With r²SCAN, we obtain for Ce2RhIn8 [P4/mmm, tetragonal] a G of 41.0 GPa, a Young's modulus of elasticity of 102 GPa, a Poisson ratio (ν) of 0.24, a density ρ of 8.02 g/cm³, a bulk modulus of elasticity of 66.4 GPa and a universal anisotropy index A^U of 0.01. In experiments on Ce2RhIn8 (P4/mmm), the bulk modulus is 71.4 GPa (tetragonal Ho2CoGa8 type, powder, 295 K, high-pressure x-ray diffraction).

With r2SCAN+rVV10, we obtain for C2H13B11KNO [C2/m, monoclinic] a G of 7.1 GPa, a Young's modulus of elasticity of 18.4 GPa, a Poisson ratio (ν) of 0.30, a density ρ of 1.36 g/cm³, a bulk modulus of elasticity of 14.6 GPa and a universal anisotropy index A^U of 2.6.

With r2SCAN+rVV10, we obtain for Ca2SnS4 [Cmmm, orthorhombic] a G of 30.8 GPa, a Young's modulus of elasticity of 76.1 GPa, a Poisson ratio (ν) of 0.24, a density ρ of 3.12 g/cm³, a bulk modulus of elasticity of 47.3 GPa and a universal anisotropy index A^U of 0.29. Measurements on Ca2SnS4 (orthorhombic, Pnma) find a density of 2.9256 g/cm³ (calculated from X-ray cell).

With r²SCAN, we obtain for HfTiFe3Ga [R3m, rhombohedral] a G of 91 GPa and a Young's modulus of elasticity of 225 GPa.

With r²SCAN, we obtain for Y3ReB7 [Cmcm] a G of 147 GPa, a Young's modulus of elasticity of 345 GPa, a Poisson ratio (ν) of 0.17, a density ρ of 6.70 g/cm³, a bulk modulus of elasticity of 174 GPa and a universal anisotropy index A^U of 0.08.

Calculations on ZrCoGa5 [P4/mmm, tetragonal] with r²SCAN yield a G of 64.0 GPa, a Young's modulus of elasticity of 163 GPa, a Poisson ratio (ν) of 0.27, a density ρ of 7.48 g/cm³, a bulk modulus of elasticity of 119 GPa and a universal anisotropy index A^U of 0.16.

With r²SCAN, we obtain for Sc3AsS2 [Immm, orthorhombic] a G of 62.3 GPa, a Young's modulus of elasticity of 155 GPa, a Poisson ratio (ν) of 0.24, a density ρ of 4.07 g/cm³, a bulk modulus of elasticity of 99.6 GPa and a universal anisotropy index A^U of 0.75.

With r²SCAN, we obtain for K2Be3SiAs4 [C222] a G of 24.3 GPa, a Young's modulus of elasticity of 60.8 GPa, a Poisson ratio (ν) of 0.25, a density ρ of 3.52 g/cm³, a bulk modulus of elasticity of 39.3 GPa and a universal anisotropy index A^U of 1.6.

With r²SCAN, we obtain for Mn2CoPo3 [P6_3/mmc, hexagonal] a G of 19 GPa and a Young's modulus of elasticity of 53 GPa.

With r2SCAN+rVV10, we obtain for Rh3Cu2Sb [P-3m1, trigonal] a G of 64 GPa and a Young's modulus of elasticity of 175 GPa.

With r²SCAN, we obtain for Ca5Si2N6 [C2/m, monoclinic] a G of 52 GPa and a Young's modulus of elasticity of 133 GPa.

With r²SCAN, we obtain for yttrium monosilicide (YSi) [Cmcm, orthorhombic] a G of 65.9 GPa, a Young's modulus of elasticity of 159 GPa, a Poisson ratio (ν) of 0.20, a density ρ of 4.45 g/cm³, a bulk modulus of elasticity of 88.9 GPa and a universal anisotropy index A^U of 0.23. Experimentally, YSi (Bf, Cmcm) has a density of 4.5 g/cm³.

With r2SCAN+U, we obtain for nickel(II) metaphosphate (NiP2O6) [C2/c, monoclinic] a G of 61.0 GPa, a Young's modulus of elasticity of 152 GPa, a Poisson ratio (ν) of 0.25, a density ρ of 3.60 g/cm³, a bulk modulus of elasticity of 98.6 GPa and a universal anisotropy index A^U of 0.47.

Calculations on K3NaFe2O8 [P-3m1, trigonal] with r2SCAN+U yield a G of 20.1 GPa, a Young's modulus of elasticity of 50.7 GPa, a Poisson ratio (ν) of 0.26, a density ρ of 2.92 g/cm³, a bulk modulus of elasticity of 34.9 GPa and a universal anisotropy index A^U of 0.51.

With r²SCAN, we obtain for La2ScPd3Ga4 [P-4m2, tetragonal] a G of 24.0 GPa, a Young's modulus of elasticity of 66.4 GPa, a Poisson ratio (ν) of 0.38, a density ρ of 7.43 g/cm³, a bulk modulus of elasticity of 94.1 GPa and a universal anisotropy index A^U of 0.99.

With r2SCAN+rVV10, we obtain for Bi2O2Te [I4/mmm] a G of 39 GPa and a Young's modulus of elasticity of 102 GPa.

With r2SCAN+rVV10, we obtain for MnFeSe4 [P2/m, monoclinic] a G of 19.7 GPa, a Young's modulus of elasticity of 50.7 GPa, a Poisson ratio (ν) of 0.28, a density ρ of 5.87 g/cm³, a bulk modulus of elasticity of 33.5 GPa and a universal anisotropy index A^U of 3.0.

With PBEsol, we obtain for Sr3Ta2O7 [I4/mmm, tetragonal] a G of 74 GPa and a Young's modulus of elasticity of 192 GPa.

Calculations on KTlIn2TeSe3 [C2/c, monoclinic] with r2SCAN+rVV10 yield a G of 7 GPa and a Young's modulus of elasticity of 20 GPa.

With r²SCAN, we obtain for Ca2Rh3Au [R-3m] a G of 53.4 GPa, a Young's modulus of elasticity of 140 GPa, a Poisson ratio (ν) of 0.31, a density ρ of 8.83 g/cm³, a bulk modulus of elasticity of 122 GPa and a universal anisotropy index A^U of 0.32.

With r2SCAN+rVV10, we obtain for lithium hexachloroiridate(IV) (Li2IrCl6) [R-3, rhombohedral] a G of 11.6 GPa, a Young's modulus of elasticity of 29.1 GPa, a Poisson ratio (ν) of 0.26, a density ρ of 3.77 g/cm³, a bulk modulus of elasticity of 18.8 GPa and a universal anisotropy index A^U of 1.3.

With r²SCAN, we obtain for TiFe5 [Cmmm, orthorhombic] a G of 51 GPa.

With r²SCAN, we obtain for ZrCrMn [Pm] a G of 66 GPa and a Young's modulus of elasticity of 158 GPa.

Calculations on La3AlO6 [R-3, rhombohedral] with r²SCAN yield a G of 39.8 GPa and a Young's modulus of elasticity of 109 GPa.